1. V$_4$GaAl$_3$ [C2/m]: DFT-r2SCAN main component V$_{zz}$ of the EFG tensor at Ga -6.85 ×10²¹ V/m², asymmetry parameter of the electric field gradient at Ga 0.24, Ga quadrupolar coupling magnitude 28.3 MHz, highest Ga NQR frequency 14.3 MHz
2. CaMg$_2$Sb$_2$ [P$\bar{3}$m1], uniaxial strain ε = +1.5% along [11$\bar{2}$0]: DFT-PBEsol lowest zone-center optical phonon frequency (negative if imaginary) 76.87 cm⁻¹, direction-averaged lattice contribution to the thermal conductivity at room temperature 4.901 W m-1 K-1, lattice thermal conductivity κ$_⊥$ (normal to c) at room temperature 4.928 W m-1 K-1, κ$_L$ along the c axis at room temperature 4.846 W m-1 K-1, lattice thermal conductivity (κ$_{xx}$ + κ$_{yy}$ + κ$_{zz}$)/3 at room temperature with one isotope per element 4.958 W m-1 K-1; vs measured: unstrained CaMg2Sb2 (P-3m1): thermal conductivity = 4.55 W/(m K) (polycrystal, 295 K, laser flash)